First-principles data

* tungsten semicarbide (Pbcn, no. 60): r²SCAN density of states within about 0.4 eV of the Fermi level 0.460 states/eV per atom
* fluorite-type yttrium dihydride: r²SCAN+SOC density of states within about 0.4 eV of the Fermi level 0.215 states/eV per atom, Drude plasma energy (mean over directions) 4.741 eV, resistivity times mean free path, ρλ (mean over directions) 15.10 10⁻¹⁶ Ω m² [experiment: YH2 (Fm-3m): plasma energy 4.45 eV (film, ellipsometry)]